Simulation summary

As measured, unstrained NiYSb (F-43m) has a volume of 20.96 Å³/atom (diffraction). half-Heusler NiYSb ((001) plane strained biaxially by +1.2%) was studied in PET-OMAD-S (machine-learned potential), where its volume equals 21 Å³/atom.
When SiC (F-43m) is measured, the hole mass is 0.45 m_e (3C). 3C-SiC was studied in DFT (PBE), where its hole mass (harmonic mean over directions) equals 0.492 m_e.
AlBN2 (P3m1, No. 156) ((10-10) plane strained biaxially by -1.2%) was studied in PET-OMat-S (machine-learned potential), where its energy relative to the unstrained cell equals 4.075 meV/atom and its mean in-plane stress, positive in tension equals -6.329 GPa.
the titanium iron antimonide Ti5FeSb2 (I4/mcm, No. 140) was studied in r2SCAN meta-GGA, where its density equals 6.43 g/cm³, its energy above competing phases equals 27 meV/atom, its cohesive energy equals 4.59 eV/atom and its states at Fermi level equals 0.92 per eV per atom.
Within PBE+D3(BJ), a sheet of BiSbSeTe2 (R3m) (1 layer) is found to have a cleavage energy of 0.4 J/m2.
Within DFT (PBEsol), Ra2AuTl (Amm2) is found to have a logarithmic mean energy of the phonons that couple of 4.4 meV, a London penetration depth without defects of 80 nm, a coherence length without defects of 2766 nm and a product of λ and the phonons' mean square energy of 13 meV².
Within PET-OMat-S (machine-learned potential), TiRuPtSi2 (I-4m2) is found to have a formation energy of -0.6 eV/atom.
Within r2SCAN meta-GGA, CaGeO3 perovskite (Pnma, No. 62) is found to have an electronic permittivity of 4.08, a lowest optical vibration at Γ of 150 cm⁻¹, a highest vibration at Γ, with the longitudinal shift of 793 cm⁻¹ and a mean frequency of the polar vibrations of 270 cm⁻¹.